Calculated properties

[rVV10] ferroelectric lithium niobate: cell length a = 5.184 Å, c-axis length = 14.017 Å; vs experiment: a = 5.152, c = 13.834 Å (powder XRD)
[r²SCAN] Sn₂Si₆C₂Ge₅P (space group Cm), middle pair: cell length a = 22.34 Å, unit cell dimension b = 7.677 Å, c-axis length = 7.710 Å, closest separation of the P atom pair = 5.009 Å
[r²SCAN] Sr₂ZnPBi (space group Cmc2₁): cell length a = 4.439 Å, unit cell dimension b = 16.46 Å, c-axis length = 7.997 Å, theoretical density = 5.462 g cm⁻³, mean NN distance = 2.806 Å, shortest Bi nearest-neighbour distance = 2.970 Å
[r²SCAN+D3(BJ)] tantalum tungsten tin sulfide (Ta₂WSnS₈) (space group Cm), pressure: 4 GPa: cell length a = 23.94 Å, unit cell dimension b = 3.321 Å, c-axis length = 5.762 Å, theoretical density = 6.875 g cm⁻³, mean NN distance = 2.441 Å, shortest Ta nearest-neighbour distance = 2.432 Å